Simulation summary

When Ni2HfSnO6 in R3 is calculated with r2SCAN+U, the phonon entropy Sph(50 K) is 9 J/(mol K), the phonon entropy Sph(100 K) is 40 J/(mol K), the phonon entropy Sph(200 K) is 118 J/(mol K), the phonon entropy Sph(298 K) is 187 J/(mol K), the phonon entropy Sph(600 K) is 338 J/(mol K) and the phonon entropy Sph(1000 K) is 459 J/(mol K).
We ran r²SCAN on amorphous Co69B31 (remark: a learned potential made the glass) and found that its vibrational entropy at 300 K is 2.72 k_B per atom and its zero-point energy is 56.1 meV per atom.
We ran r²SCAN on orthorhombic GaAg4Mg3 in Immm, No. 71 and found that its energy above the ground-state hull is 27 meV per atom, its cohesive energy of the solid is 2.57 eV per atom, its D(EF) is 0.27 per eV per atom, its γ_bare is 5.04 mJ/(mol K²) and its density is 6.70 g/cm³.
We ran r²SCAN on Cu(AsF6)F in Imma and found that its phonon entropy Sph(50 K) is 30.6 J/(mol K), its phonon entropy Sph(100 K) is 73.8 J/(mol K), its phonon entropy Sph(200 K) is 152.1 J/(mol K), its phonon entropy Sph(298 K) is 216.9 J/(mol K), its phonon entropy Sph(600 K) is 353.7 J/(mol K) and its phonon entropy Sph(1000 K) is 462.6 J/(mol K).
When cubic AgMgSb in F-43m, No. 216 is calculated with r2SCAN+rVV10, the isochoric heat capacity CV at T = 50 K is 30.3 J/(mol K), the isochoric heat capacity CV at T = 100 K is 54.9 J/(mol K), the isochoric heat capacity CV at T = 200 K is 68.7 J/(mol K), the isochoric heat capacity CV at T = 298 K is 72.0 J/(mol K), the isochoric heat capacity CV at T = 600 K is 74.1 J/(mol K) and the isochoric heat capacity CV at T = 1000 K is 74.7 J/(mol K).
When orthorhombic GaPtPdNi in Pmmm, No. 47 is calculated with r²SCAN, the energy above the ground-state hull is 59 meV per atom, the cohesive energy of the solid is 4.74 eV per atom, the D(EF) is 0.56 per eV per atom, the γ_bare is 5.28 mJ/(mol K²), the density is 13.08 g/cm³ and the DFT+SOC formation energy is -0.410 eV per atom.
We ran PBEsol+DMFT on orthorhombic Nb5TiC2As2 in Amm2, No. 38 and found that its electronic specific-heat coefficient γ is 12.76 mJ/(mol K²).
When orthorhombic PdGe3Te4 in Imm2, No. 44 is calculated with r2SCAN+rVV10, the energy above the ground-state hull is 92 meV per atom, the cohesive energy of the solid is 3.41 eV per atom, the D(EF) is 0.27 per eV per atom, the γ_bare is 5.20 mJ/(mol K²), the density is 7.09 g/cm³ and the DFT+SOC formation energy is -0.073 eV per atom.
We ran r2SCAN+rVV10 on orthorhombic Sb2Se3 and found that its phonon entropy Sph(50 K) is 39.0 J/(mol K), its phonon entropy Sph(100 K) is 94.0 J/(mol K), its phonon entropy Sph(200 K) is 169.0 J/(mol K), its phonon entropy Sph(298 K) is 216.5 J/(mol K), its phonon entropy Sph(600 K) is 302.5 J/(mol K) and its phonon entropy Sph(1000 K) is 365.5 J/(mol K). As measured, Sb2Se3 (Pnma) has a standard entropy of 213 J/(mol K) (298.15 K, low-temperature calorimetry).
We ran PBEsol+DMFT on tetragonal Ni4Pd4Pt in I4/mmm, No. 139 and found that its electronic specific-heat coefficient γ is 107.28 mJ/(mol K²).
We ran r²SCAN on orthorhombic ZnLa6Si2 in Immm, No. 71 and found that its energy above the ground-state hull is 30 meV per atom, its cohesive energy of the solid is 4.27 eV per atom, its D(EF) is 0.79 per eV per atom, its γ_bare is 16.65 mJ/(mol K²) and its density is 5.80 g/cm³.
When tetragonal AgRhCa2 in P4/mmm, No. 123 is calculated with r²SCAN, the energy above the ground-state hull is 73 meV per atom, the cohesive energy of the solid is 3.40 eV per atom, the D(EF) is 0.32 per eV per atom, the γ_bare is 3.04 mJ/(mol K²) and the density is 5.50 g/cm³.
We ran r2SCAN, harmonic, at constant volume on monoclinic MoCa3O6 in P21/c, No. 14 and found that its harmonic heat capacity CV at 298 K (r2SCAN) is 197 J/(mol K).
When orthorhombic PdNaRbSb2 in Cmcm, No. 63 is calculated with r2SCAN+rVV10, the energy above the ground-state hull is 48 meV per atom, the cohesive energy of the solid is 2.90 eV per atom, the D(EF) is 0.21 per eV per atom, the γ_bare is 2.50 mJ/(mol K²), the density is 5.05 g/cm³ and the DFT+SOC formation energy is -0.496 eV per atom.
We ran PBEsol+DMFT on tetragonal ZnRu2Y3 in P4/mmm, No. 123 (remark: doubtful: the k-mesh, or the interpolation on it, may be too coarse) and found that its electronic specific-heat coefficient γ is 10.914 mJ/(mol K²).
When orthorhombic Ag2SrSiS4 in I222, No. 23 is calculated with r²SCAN, the isochoric heat capacity CV at T = 50 K is 72.0 J/(mol K), the isochoric heat capacity CV at T = 100 K is 120.0 J/(mol K), the isochoric heat capacity CV at T = 200 K is 163.2 J/(mol K), the isochoric heat capacity CV at T = 298 K is 180.0 J/(mol K), the isochoric heat capacity CV at T = 600 K is 193.6 J/(mol K) and the isochoric heat capacity CV at T = 1000 K is 197.6 J/(mol K).
When W2Fe3P in P63/mmc is calculated with PBEsol+DMFT, the electronic specific-heat coefficient γ is 28.134 mJ/(mol K²).
We ran r²SCAN on tetragonal Pd2RuY3 in P4/mmm, No. 123 and found that its energy above the ground-state hull is 11 meV per atom, its cohesive energy of the solid is 5.22 eV per atom, its D(EF) is 0.44 per eV per atom, its γ_bare is 6.18 mJ/(mol K²) and its density is 7.75 g/cm³.
We ran PBEsol+DMFT on tetragonal PdMoTiHf in P4mm, No. 99 (+3.6% equibiaxial strain in (001)) and found that its electronic specific-heat coefficient γ is 7.884 mJ/(mol K²).
We ran r²SCAN on tetragonal Pd3Ni in I4/mmm, No. 139 and found that its energy above the ground-state hull is 44 meV per atom, its cohesive energy of the solid is 4.22 eV per atom, its D(EF) is 1.07 per eV per atom, its γ_bare is 10.08 mJ/(mol K²) and its density is 11.2 g/cm³.
When MgAg6Sn2 in P42/mnm is calculated with r²SCAN, the energy above the ground-state hull is 45 meV per atom, the cohesive energy of the solid is 2.84 eV per atom, the D(EF) is 0.28 per eV per atom, the γ_bare is 6.03 mJ/(mol K²), the density is 8.89 g/cm³ and the DFT+SOC formation energy is -0.012 eV per atom.
We ran PBEsol+DMFT on rhombohedral Pd3C in R-3c, No. 167 and found that its electronic specific-heat coefficient γ is 3.536 mJ/(mol K²).
When hexagonal In2MgP2 in P63/mmc, No. 194 is calculated with r²SCAN, the isochoric heat capacity CV at T = 50 K is 37.5 J/(mol K), the isochoric heat capacity CV at T = 100 K is 76.5 J/(mol K), the isochoric heat capacity CV at T = 200 K is 107.5 J/(mol K), the isochoric heat capacity CV at T = 298 K is 116.5 J/(mol K), the isochoric heat capacity CV at T = 600 K is 122.5 J/(mol K) and the isochoric heat capacity CV at T = 1000 K is 124.0 J/(mol K).
We ran PBEsol+DMFT on tetragonal CoPrGe3 in I4mm, No. 107 and found that its electronic specific-heat coefficient γ is 4.380 mJ/(mol K²).
When monoclinic Cd2Cu2Ba2S5 in C2/m, No. 12 is calculated with r²SCAN, the phonon entropy Sph(50 K) is 67 J/(mol K), the phonon entropy Sph(100 K) is 167 J/(mol K), the phonon entropy Sph(200 K) is 318 J/(mol K), the phonon entropy Sph(298 K) is 418 J/(mol K), the phonon entropy Sph(600 K) is 604 J/(mol K) and the phonon entropy Sph(1000 K) is 742 J/(mol K).
When monoclinic AlLa4Te3 in P2/c, No. 13 is calculated with r2SCAN+rVV10, the energy above the ground-state hull is 37 meV per atom, the cohesive energy of the solid is 4.98 eV per atom, the D(EF) is 0.39 per eV per atom, the γ_bare is 7.44 mJ/(mol K²), the density is 5.92 g/cm³ and the DFT+SOC formation energy is -1.457 eV per atom.
We ran r²SCAN on YFe3Co2 in P6/mmm and found that its energy above the ground-state hull is 70 meV per atom, its cohesive energy of the solid is 4.68 eV per atom, its D(EF) is 0.57 per eV per atom, its γ_bare is 8.04 mJ/(mol K²) and its density is 7.14 g/cm³.
When tetragonal ZnIr5Ti2B2 in P4/mbm, No. 127 is calculated with r²SCAN, the energy above the ground-state hull is 30 meV per atom, the cohesive energy of the solid is 6.60 eV per atom, the D(EF) is 0.20 per eV per atom, the γ_bare is 4.8 mJ/(mol K²), the density is 14.9 g/cm³ and the DFT+SOC formation energy is -0.697 eV per atom.
We ran PBEsol+DMFT on hexagonal SnNi3 in P63/mmc, No. 194 and found that its electronic specific-heat coefficient γ is 7.284 mJ/(mol K²). Experimentally, it has a Sommerfeld coefficient of 9 mJ/(mol K²) (from the heat capacity, on a polycrystal).
When tetragonal InFeRh2 in P4/mmm, No. 123 is calculated with r²SCAN, the energy above the ground-state hull is 50 meV per atom, the cohesive energy of the solid is 4.81 eV per atom, the D(EF) is 0.35 per eV per atom, the γ_bare is 3.32 mJ/(mol K²) and the density is 10.49 g/cm³.
When cubic Ir7W in Fm-3m, No. 225 is calculated with r²SCAN, the energy above the ground-state hull is 41 meV per atom, the cohesive energy of the solid is 7.38 eV per atom, the D(EF) is 0.63 per eV per atom, the γ_bare is 11.84 mJ/(mol K²), the density is 22.13 g/cm³ and the DFT+SOC formation energy is -0.140 eV per atom.
We ran r²SCAN on monoclinic Al3Zn2La in C2/m, No. 12 and found that its energy above the ground-state hull is 81 meV per atom, its cohesive energy of the solid is 3.28 eV per atom, its D(EF) is 0.30 per eV per atom, its γ_bare is 4.32 mJ/(mol K²) and its density is 4.99 g/cm³.